Q: What does revPBE+D3(BJ) give for wurtzite InN ((0001) in-plane biaxial strain of +4.5%)?
A: The atomic volume is 16.5 Å³/atom.
As measured, unstrained InN (P63mc) has a volume of 15.39 Å³/atom (diffraction).

Q: What does DFT (PBE) give for hexagonal ZrW4C5 (P63/mmc)?
A: The atomic volume is 10.9 Å³/atom.

Q: What does r²SCAN+U give for monoclinic Ra2NdFeO5 (P21/c)?
A: The atomic volume is 18.3 Å³/atom.

Task: estimate the r²SCAN+rVV10 result for rhombohedral Na3PbSb3Te7 (R3).
Answer: atomic volume 31.5 Å³/atom